{"compound": "Y3GaAl3P7", "space_group": "R3m, No. 160", "system": "in the In3GaAl3P7 lattice", "method": "r²SCAN", "remark": "doubtful", "reciprocal of the direction-averaged inverse hole effective mass [m0]": 2.247}
{"compound": "Li2ZnGeTe2Se2", "space_group": "P1, No. 1", "method": "r²SCAN", "reciprocal of the direction-averaged inverse hole effective mass [m0]": 0.408}
{"compound": "Mg4CdZnO6", "space_group": "P-3m1, No. 164", "method": "LDA", "reciprocal of the direction-averaged inverse hole effective mass [m0]": 1.256}
{"compound": "Zn3Al2Se6", "space_group": "R3, No. 146", "method": "r2SCAN+D4", "reciprocal of the direction-averaged inverse hole effective mass [m0]": 0.905}
{"compound": "TeAsBr", "space_group": "P3m1, No. 156", "system": "in the TeAsI lattice", "method": "TASK", "reciprocal of the direction-averaged inverse hole effective mass [m0]": 1.004}
{"compound": "ZnGaF5", "space_group": "Immm", "system": "-3% uniaxial strain along [100]", "method": "r²SCAN", "reciprocal of the direction-averaged inverse hole effective mass [m0]": 1.812, "uniaxial tensile stress (negative in compression) [GPa]": -7.734}
{"compound": "C4H5IN2O", "space_group": "P-1, No. 2", "method": "N12", "reciprocal of the direction-averaged inverse hole effective mass [m0]": 3.200}
{"compound": "BaSrIrNiO6", "space_group": "F-43m, No. 216", "method": "r²SCAN", "remark": "doubtful", "reciprocal of the direction-averaged inverse hole effective mass [m0]": 1.922}
{"compound": "MgHgO2", "space_group": "R-3m, No. 166", "method": "GGA-PBEsol", "reciprocal of the direction-averaged inverse hole effective mass [m0]": 1.297, "modulus of rigidity (Hill average) [GPa]": 29.42, "aggregate Young's modulus Y (VRH) [GPa]": 80.60, "single-crystal elastic constant C11 [GPa]": 143.8, "single-crystal elastic constant C12 [GPa]": 48.10}
{"compound": "CaHgO2", "space_group": "P63/mmc, No. 194", "method": "GGA-PBEsol", "reciprocal of the direction-averaged inverse hole effective mass [m0]": 1.171, "modulus of rigidity (Hill average) [GPa]": 18.20, "aggregate Young's modulus Y (VRH) [GPa]": 50.53, "single-crystal elastic constant C11 [GPa]": 95.77, "single-crystal elastic constant C12 [GPa]": 38.60}
{"compound": "IrSbS", "space_group": "P21/c, No. 14", "method": "r²SCAN", "reciprocal of the direction-averaged inverse hole effective mass [m0]": 0.407}
{"compound": "W2MoS4Te2", "space_group": "Cm, No. 8", "system": "-2% uniaxial strain parallel to [010]", "method": "r2SCAN+D3(BJ)", "reciprocal of the direction-averaged inverse hole effective mass [m0]": 0.892, "E(ε) − E(0) [meV per atom]": 5.263, "uniaxial tensile stress (negative in compression) [GPa]": -4.149}
{"compound": "copper(II) metavanadate", "space_group": "Amm2, No. 38", "method": "OFR2", "reciprocal of the direction-averaged inverse hole effective mass [m0]": 3.690, "largest single-site spin moment (m_max) [Bohr magnetons]": 0.614, "experiment": "CuV2O6 (triclinic, P-1): ordered moment 0.72 μB (for Cu, 0 K, powder neutron diffraction with NMR extrapolation)"}
{"compound": "Rb2Sr2AsSb", "space_group": "P4mm", "method": "r²SCAN", "reciprocal of the direction-averaged inverse hole effective mass [m0]": 1.094}
{"compound": "Pb3Zn2Te5", "space_group": "I-4m2, No. 119", "method": "r2SCAN+rVV10", "reciprocal of the direction-averaged inverse hole effective mass [m0]": 0.398}
{"compound": "C22H24S2", "space_group": "P-1", "system": "at 3 GPa", "method": "SOGGA", "remark": "doubtful", "reciprocal of the direction-averaged inverse hole effective mass [m0]": 1.972}
{"compound": "indium(III) arsenate", "space_group": "I41/a, No. 88", "method": "r2SCAN+rVV10", "remark": "doubtful", "reciprocal of the direction-averaged inverse hole effective mass [m0]": 2.816}
{"compound": "Al2SeSCl2", "space_group": "Pm, No. 6", "method": "r2SCAN+D3(BJ)", "remark": "doubtful", "reciprocal of the direction-averaged inverse hole effective mass [m0]": 0.894}
{"compound": "CsBeBr2Cl", "space_group": "Cmc21", "method": "EV93", "remark": "doubtful", "reciprocal of the direction-averaged inverse hole effective mass [m0]": 2.038}
{"compound": "AsH4Br", "space_group": "P4/nmm, No. 129", "method": "r2SCAN+D3(BJ)", "remark": "doubtful: two programs disagree under rev-vdW-DF2", "reciprocal of the direction-averaged inverse hole effective mass [m0]": 1.516}
{"compound": "ScZn2SbS6", "space_group": "R3, No. 146", "method": "r²SCAN", "reciprocal of the direction-averaged inverse hole effective mass [m0]": 0.841, "maximum zone-centre vibrational frequency of the computational cell [cm⁻¹]": 338.1}
{"compound": "Zn2Cd2SSe2Te", "space_group": "Amm2", "method": "r2SCAN+D3(BJ)", "reciprocal of the direction-averaged inverse hole effective mass [m0]": 0.247}
{"compound": "RbLiZnO2", "space_group": "P3m1, No. 156", "method": "r²SCAN", "remark": "doubtful", "reciprocal of the direction-averaged inverse hole effective mass [m0]": 1.487}
{"compound": "titanium orthosilicate", "space_group": "P63mc, No. 186", "method": "HSE", "remark": "doubtful", "reciprocal of the direction-averaged inverse hole effective mass [m0]": 1.705}
{"compound": "hexagonal cadmium(II) telluride", "system": "applied [11-20]–[1-100] shear of +1.2%", "method": "LDA", "reciprocal of the direction-averaged inverse hole effective mass [m0]": 0.163, "E(ε) − E(0) [meV per atom]": 0.197, "shear component of the stress tensor [GPa]": 0.156, "experiment": "unstrained CdTe (zincblende, F-43m): hole mass 0.66 m_e (77 K)"}
{"compound": "Al2SSe2", "space_group": "Imm2, No. 44", "method": "PBEsol+D4", "reciprocal of the direction-averaged inverse hole effective mass [m0]": 1.112}
{"compound": "Rb2BaMgSb2", "space_group": "P-4m2, No. 115", "method": "GGA-PBEsol", "reciprocal of the direction-averaged inverse hole effective mass [m0]": 2.186, "modulus of rigidity (Hill average) [GPa]": 8.06, "aggregate Young's modulus Y (VRH) [GPa]": 21.02, "single-crystal elastic constant C11 [GPa]": 30.16, "single-crystal elastic constant C12 [GPa]": 13.23}
{"compound": "CaLiP", "space_group": "P63/mmc, No. 194", "method": "GGA-PBEsol", "reciprocal of the direction-averaged inverse hole effective mass [m0]": 0.251, "modulus of rigidity (Hill average) [GPa]": 44.51, "aggregate Young's modulus Y (VRH) [GPa]": 104.5, "single-crystal elastic constant C11 [GPa]": 126.8, "single-crystal elastic constant C12 [GPa]": 27.81}
{"compound": "TiSiC2", "space_group": "R3m, No. 160", "method": "rSCAN", "reciprocal of the direction-averaged inverse hole effective mass [m0]": 1.368}
{"compound": "Cd5Hg3S8", "space_group": "P3m1, No. 156", "system": "(11-20)-plane biaxial strain: +1.6%", "method": "GLLB-SC", "reciprocal of the direction-averaged inverse hole effective mass [m0]": 0.355}
{"compound": "CaSe2O5", "space_group": "C2/c", "method": "OFR2", "reciprocal of the direction-averaged inverse hole effective mass [m0]": 3.018}
{"compound": "Mg8SeTe7", "space_group": "Pmm2, No. 25", "system": "+4.5% uniaxial strain parallel to [010]", "method": "r²SCAN", "reciprocal of the direction-averaged inverse hole effective mass [m0]": 0.487, "E(ε) − E(0) [meV per atom]": 7.425, "uniaxial tensile stress (negative in compression) [GPa]": 1.588}